First-principles data

- BaCu2O2 (space group I4/mmm): MACE-MPA-0 (machine-learned potential) volume 14 Å³ per atom [experiment: BaCu2O2 (I41/amd): volume 16.48 Å³/atom (diffraction)]
- tetragonal HfSiC2 (space group P-4m2), -3% uniaxial strain along [100]: SCAN energy relative to the unstrained cell 11.60 meV/atom, uniaxial stress, positive in tension -9.431 GPa